Simulation summary

| compound | space group | case | theory | remark | result | observed |
|---|---|---|---|---|---|---|
| La3Al4Si4 | Immm | - | r2SCAN | - | calculated density 4.50 g/cm³ | - |
| Ca3WO6 | No. 148 | positive charge carriers (holes) | HSE06 + spin-orbit coupling | The holes are so heavy that they may hop rather than move in bands, which the calculation assumes | 600 K Seebeck coefficient when doped to 1e+18 carriers per cubic centimeter 826 μV/K; 600 K Seebeck coefficient when doped to 1e+19 carriers per cubic centimeter 627 μV/K; 600 K Seebeck coefficient when doped to 1e+20 carriers per cubic centimeter 429 μV/K; 600 K Seebeck coefficient when doped to 1e+21 carriers per cubic centimeter 231 μV/K | - |
| Mg5Si | No. 189 | - | PBEsol | - | bulk modulus K 44 GPa | - |
| SrFeF5 | No. 15 | - | r2SCAN+U | - | volume 16.1 Å3/atom | SrFeF5 (P21/c): volume 13.46 Å³/atom (diffraction) |
| Ti2MoAu | P4/mmm | neutral Au vacancy, 32-atom cell, from the pure elements | PBEsol | - | formation energy 2.37 eV | - |
| ZnNiP2S6 | No. 4 | - | r2SCAN+rVV10 | - | sliding energy barrier 1.18 meV Å⁻² | - |
| Nb5Ag | Cmmm | +1.6% uniaxial strain along [001] | SevenNet-l3i5 (machine-learned potential) | - | volume 18.2 Å3/atom | - |
| ZrNi2Si2 | No. 139 | - | MS1 | - | average DOS within approximately ±0.2 eV of the Fermi level 0.540 states/eV per atom | - |
| C14H18O2 | P-1 | - | r2SCAN+rVV10 | - | convex hull distance ΔE_hull 159 meV atom⁻¹; energy of cohesion 4.74 eV/atom; calculated density 1.37 g/cm³ | - |
| Sc6Ge2PSe3 | No. 12 | - | r2SCAN | metallic, and in good metals electrons carry most of the heat | Pugh's ratio B/G 1.48; longitudinal wave velocity 5.92 km s⁻¹; speed of sound (transverse waves) 3.53 km s⁻¹; mean acoustic wave velocity 3.90 km s⁻¹; θ_Debye 425 K; minimum lattice contribution to the thermal conductivity 0.96 W/(m K) | - |
| InSb0.3125As0.6875/GaSb interface, (001) orientation, at the in-plane lattice constant of GaSb | - | - | HSE06 + spin-orbit coupling | - | valence band offset (InSb0.3125As0.6875 relative to GaSb) -0.215 eV; calculated band gap of GaSb 0.589 eV | - |
| Ba4IrGa3 | No. 25 | - | r2SCAN | - | calculated band-gap energy 0.00 eV | - |
| ZnCu4NiSe8 | R3m | - | PET-OMat-S (machine-learned potential) | - | volume 19.6 Å3/atom | - |
| SiO2 | No. 180 | - | G0W0@r2SCAN | - | calculated smallest vertical QP gap minus fundamental QP gap (G₀W₀ without e–h interaction) 0.20 eV | - |
| SrSnF4 | P4/nmm | electrons | r2SCAN + spin-orbit coupling | - | 900 K Seebeck coefficient when doped to 1e+18 carriers per cubic centimeter -673 μV/K; 900 K Seebeck coefficient when doped to 1e+19 carriers per cubic centimeter -474 μV/K; 900 K Seebeck coefficient when doped to 1e+20 carriers per cubic centimeter -276 μV/K; 900 K Seebeck coefficient when doped to 1e+21 carriers per cubic centimeter -89 μV/K | - |
| KCu4Sb2 | No. 166 | - | r2SCAN | - | Sb 5p electron count per atom (filled states) 4.1; band center ε_5p − EF of occupied Sb states -3.17 eV | - |